Calculated properties

We ran r2SCAN+rVV10 on UBa3Rb2S6 (No. 12) and found that its energy above the convex hull is 53 meV atom⁻¹, its cohesive energy (E_coh) is 4.76 eV atom⁻¹, its density is 4.52 g/cm3 and its formation energy with SOC is -2.024 eV atom⁻¹. We ran r²SCAN on InRu4Zr3 (No. 166) and found that its Zr 4d partial density of states at the Fermi level per eV per Zr atom is 0.33, its Ru 4d partial density of states at the Fermi level per eV per Ru atom is 0.37, its In 5s partial density of states at the Fermi level per eV per In atom is 0.089 and its In 5p partial density of states at the Fermi level per eV per In atom is 0.30. When In4LaBa2B4N4 (No. 42) is calculated with r²SCAN, the bulk elastic modulus is 62 GPa. We ran r²SCAN on BaCa6Mg (R-3m) and found that its Ba 5p orbital occupancy per atom is 6.0 and its centroid of the occupied Ba 5p PDOS (EF = 0) is -14.22 eV. We ran r²SCAN on In2Sr4Ba (No. 166) and found that its resistivity–mean free path product along the worst axis is 648 ×10⁻¹⁶ Ω m². When GaZn3Ag3 (No. 2) is calculated with r²SCAN, the plasma frequency is 5.61 eV, the square root of the mean-square Fermi velocity is 9.75 ×10⁵ m/s, the interconnect figure of merit ρλ is 16.2 ×10⁻¹⁶ Ω m², the lowest Drude plasma frequency is 4.80 eV, the max. plasma freq. is 6.21 eV and the ρλ along the most favorable axis is 14.1 ×10⁻¹⁶ Ω m². When MgS0.875Se0.125/Al0.25Ga0.75As on Al0.25Ga0.75As(110) is calculated with HSE06 + SOC, the valence band offset of MgS0.875Se0.125 with respect to Al0.25Ga0.75As is -2.414 eV, the calculated energy gap of MgS0.875Se0.125 is 4.238 eV and the calculated energy gap of Al0.25Ga0.75As is 1.620 eV. We ran LDA on Ga2PSb (No. 12) and found that its frequency of the lowest Γ-point optical mode (negative values denote imaginary frequencies) is 70.88 cm-1. When Cs3Er2I9 (P63/mmc) is calculated with r2SCAN+rVV10, the E(VB) − E(VB−1) is 0.00 eV. When SnMnK2Cl6 (No. 2) is calculated with r2SCAN+U+rVV10 shifted to the HSE06 gap, the long-wavelength refractive index is 1.87, the ε∞ is 3.49, the real part of the complex refractive index at 589 nm is 1.93, the Δn(λ → ∞) is 0.026, the refractive-index anisotropy at 589 nm is 0.028 and the Abbe number (νd) is 18. We ran r²SCAN on BaPb3-type Al3Y (remark: metallic, and in good metals electrons carry most of the heat) and found that its electronic thermal conductivity LσT at room temperature (Wiedemann–Franz) is 38 W/mK, its Pugh ratio (K/G) is 1.39, its longitudinal sound velocity vL is 6.41 km/s, its transverse sound velocity is 3.89 km/s, its average sound speed v_avg is 4.29 km/s, its Debye temperature is 476 K and its minimum lattice contribution to the thermal conductivity is 1.1 W/mK. When CdLi4N2 (No. 12) (ε_biax = +1.2% in the (0001) plane) is calculated with PBE0-1/3, the absorption edge at α = 10 μm⁻¹ is 4.066 eV, the reflectivity at 589 nm is 15.76 %, the real part of the complex refractive index at 589 nm is 2.317, the real part of the complex refractive index at 193 nm is 1.820 and the Im(ñ) at 193 nm is 1.311. When Cu2MnGeS4 (Pmn21) (at 300 K) is calculated with r²SCAN, the ω at 50% κph accumulation (100 nm grains) is 49 cm-1 and the ω at 90% κph accumulation (100 nm grains) is 114 cm-1. We ran r²SCAN on NiTi6Sb2 (No. 189) and found that its DOS at EF with SOC is 0.65 per eV per atom. We ran vdW-DF-cx on RhGe (Pnma) and found that its cell length a is 5.671 Å, its unit-cell edge length b is 3.268 Å and its unit-cell edge length c is 6.440 Å. In experiments on RhGe (Pnma), a = 5.7, b = 3.25, c = 6.48 Å (diffraction, on the paper's own axes). When Ta4C3 (No. 166) is calculated with r²SCAN, the magnetic moment per atom is 0.00 Bohr magnetons per atom. We ran r²SCAN on GaPtHo (No. 62) and found that its resistivity–mean free path product along the worst axis is 22.9 ×10⁻¹⁶ Ω m². When Mg4Ti2O5N (P-3m1) is calculated with r²SCAN, the bulk elastic modulus is 192 GPa. When Rb2Mg(SO4)2·6H2O (No. 14) is calculated with r²SCAN, the effective electron mass at 2° to the c direction is 0.51 m_e, the electron effective mass at 2° from the normal to the bc plane is 0.52 m_e and the electron m* (∥ b) is 0.54 m_e. We ran r2SCAN + SOC on IrSbP (P21/c) (remark: The undoped crystal's own electrons and holes change the coefficient by 10 μV/K or more up to 10¹⁸ per cm³ at 900 K, and the second set's often at heavier doping and lower temperature too. Those values hang on the gap, and on giving electrons and holes the same relaxation time. r2SCAN usually makes a gap too narrow. HSE06 gives these bands a gap of 1.39 eV) and found that its intrinsic thermopower at 600 K is 463 μV K⁻¹ and its intrinsic thermopower at 900 K is 291 μV K⁻¹. When MgCa8 (No. 139) is calculated with r²SCAN, the interband contribution to ε2 at 0.5 eV is 57, the interband contribution to ε2 at 0.75 eV is 25, the interband contribution to ε2 at 1 eV is 19, the interband contribution to ε2 at 1.25 eV is 15, the interband contribution to ε2 at 1.5 eV is 8.9 and the interband contribution to ε2 at 2 eV is 4.0. We ran r²SCAN on RhCoTi2 (No. 123) and found that its real permittivity ε′ at 633 nm is 4.6 and its ε2 at 633 nm is 16. When LuSeO3F (No. 2) (ε_biax = -1.5% in the (001) plane) is calculated with PBEsol, the hole conductivity effective mass (directional harmonic mean) is 1.949 m_e. We ran r²SCAN on Bi2Pt3Se2 (No. 199) and found that its mean Bader effective charge QB of Pt is -0.41 e, its mean Bader effective charge QB of Bi is 0.83 e and its mean Bader effective charge QB of Se is -0.22 e.